| crystal | space group | system | method | remark | result | expt. |
|---|---|---|---|---|---|---|
| monoclinic TlAsSe₂ | #14 | - | r2SCAN+rVV10, corrected for spin-orbit coupling | - | E_form -0.25 eV/atom | - |
| tetragonal AgCd₂GaTe₄ | #121 | p-type carriers | r2SCAN with spin–orbit coupling | The undoped crystal's own electrons and holes change the coefficient by 10 μV/K or more up to 10¹⁸ per cm³ at 900 K, and the second set's often at heavier doping and lower temperature too. Those values hang on the gap, and on giving electrons and holes the same relaxation time. r2SCAN usually makes a gap too narrow. HSE06 gives these bands a gap of 1.18 eV | thermoelectric power (TEP) at 900 K with doping of 1e+18 per cubic centimetre 529 μV K⁻¹; thermoelectric power (TEP) at 900 K with doping of 1e+19 per cubic centimetre 425 μV K⁻¹; thermoelectric power (TEP) at 900 K with doping of 1e+20 per cubic centimetre 238 μV K⁻¹; thermoelectric power (TEP) at 900 K with doping of 1e+21 per cubic centimetre 91 μV K⁻¹ | - |
| tetragonal Na₄TaNb₃N₈ | #81 | - | r2SCAN meta-GGA | - | mass per unit volume 4.425 g/cc; mean NN distance 2.074 Å; lattice parameter along the a axis 5.329 Å; c-axis length 8.768 Å; Na-site bond length averaged over the 4 nearest neighbours 2.478 Å | - |
| CaW2Si2C | P4/mmm | - | r2SCAN meta-GGA | - | ρ × λ (worst axis) 31.2 ×10⁻¹⁶ Ω m² | - |
| rhombohedral Sn₃As₂Te₆ | #166 | - | r2SCAN+rVV10 | - | electron occupation of the 5s subshell per tin atom 1.8; centre of gravity of the occupied Sn 5s states with respect to the top of the valence band -6.46 eV; electron occupation of the 5p subshell per tin atom 2.0; centre of gravity of the occupied Sn 5p states with respect to the top of the valence band -4.17 eV; electron occupation of the 4s subshell per arsenic atom 1.9; centre of gravity of the occupied As 4s states with respect to the top of the valence band -11.14 eV | - |
| monoclinic Rb₂W₂O₇ | #14 | - | r2SCAN meta-GGA | - | effective longitudinal optical phonon frequency 60 meV | - |
| orthorhombic CaGa₂O₄ | #33 | neutral v_Ga, 4a site (0.09, 0.69, 0.67), Ga-rich conditions | r2SCAN meta-GGA | - | defect formation energy without geometry optimisation 10.42 eV; change in net magnetic moment 1 μ_B | - |
| ThPa2O6 | P-3m1 | - | r2SCAN meta-GGA | - | Bader volume averaged over Th sites 17.0 Å^3; Bader volume averaged over Pa sites 16.4 Å^3; Bader volume averaged over O sites 12.6 Å^3 | - |
| tetragonal La₄Zn₃Ge | #123 | - | r2SCAN meta-GGA | - | free-carrier plasma energy without interband screening 2.67 eV; lowest of the three principal unscreened plasma energies 2.41 eV; lowest volume plasmon energy Ep 12.00 eV; −ε′/ε″ (633 nm) 0.14; αs (opaque sample) 40 %; daylight transmittance of a 10 nm film 22 % | - |
| tetragonal ThSiS | #139 | p-type carriers | r2SCAN with spin–orbit coupling | The undoped crystal's own electrons and holes change the coefficient by 10 μV/K or more up to 10²¹ per cm³ at 300 K, up to 10²¹ at 600 K and up to 10²¹ at 900 K, and the second set's often at heavier doping and lower temperature too. Those values hang on the overlap, and on giving electrons and holes the same relaxation time. r2SCAN can close a real gap. HSE06 gives these bands no gap | maximum S²σ/τ at 600 K 92 ×10¹⁰ W/(m K² s) | - |
| cubic ZrTaTi₂ | #225 | - | MACE-MPA-0 (machine-learned potential) | - | lowest zone-center optical phonon frequency (negative if imaginary) -49.01 cm-1 | - |
| chalcopyrite CuInTe₂ | - | Tm_In, in the growth regime where the defect forms most readily | r2SCAN+rVV10 with HSE06 band edges | - | defect formation energy ΔHD,q (q = 0, EF = EV) 1.18 eV | - |
| Si–La–O–N glass (24.4 at.% Si, 14.4 at.% La, 42.8 at.% O and 18.4 at.% N) | - | - | r2SCAN+rVV10 | a learned potential made the glass | cv (harmonic, 500 K) 0.572 J/(g K); cv (harmonic, 600 K) 0.602 J/(g K) | - |
| tetragonal Na₂CdGeO₄ | #82 | - | DFT (PBEsol) | - | mass per unit volume 4.191 g/cc; mean NN distance 1.961 Å; lattice parameter along the a axis 5.141 Å; c-axis length 8.845 Å; Na-site bond length averaged over the 4 nearest neighbours 2.316 Å | - |
| La2MnRh4Ge3 | P-4m2 | - | r2SCAN meta-GGA | - | Bader volume averaged over La sites 20.8 Å^3; Bader volume averaged over Mn sites 12.9 Å^3; Bader volume averaged over Rh sites 20.3 Å^3; Bader volume averaged over Ge sites 16.7 Å^3 | - |
| L12-ordered CrPt₃ | - | - | AM05 | - | N(E) within ~0.4 eV of EF 1.092 states/eV per atom; spin polarisation in the vicinity of the Fermi level 58.85 %; maximum atom-resolved spin moment 2.659 μ_B | ordered moment = 2.88 μB (for Cr, polarized neutron diffraction) |
| cubic WFe₄Ni | #216 | - | r2SCAN meta-GGA | - | E_form 0.20 eV/atom | - |
| Sc6Pd5Au | Cmmm | - | r2SCAN meta-GGA | - | bulk modulus B 120 GPa | - |
| Fd-3m C(111) on Cmc21 Ag5SbS4(010) | - | - | r2SCAN+rVV10 | - | d_min (film–substrate) 1.83 Å | - |
| monoclinic NiGa₂CrO₆ | #15 | - | HSE06 hybrid DFT | - | max abs(m) in Cr atomic spheres 1.78 μ_B; max abs(m) in Ni atomic spheres 1.69 μ_B | - |
| trigonal GaSiS₃ | #162 | - | r2SCAN with spin–orbit coupling | - | S_undoped(900 K) -344 μV K⁻¹ | - |
| orthorhombic WRh₂Co | #40 | - | HSE06 hybrid DFT | doubtful | cell volume per atom 13.4 Å³/atom | - |
| orthorhombic CdHgZn₂S₄ | #38 | - | DFT (PBEsol) | doubtful | static dielectric constant ε0 12.0 | - |
| CaYCuS3 | Pnma | - | r2SCAN meta-GGA | - | mean atoms-in-molecules (AIM) charge on Ca 1.53 e; mean atoms-in-molecules (AIM) charge on Y 2.03 e; mean atoms-in-molecules (AIM) charge on Cu 0.40 e; mean atoms-in-molecules (AIM) charge on S -1.32 e | - |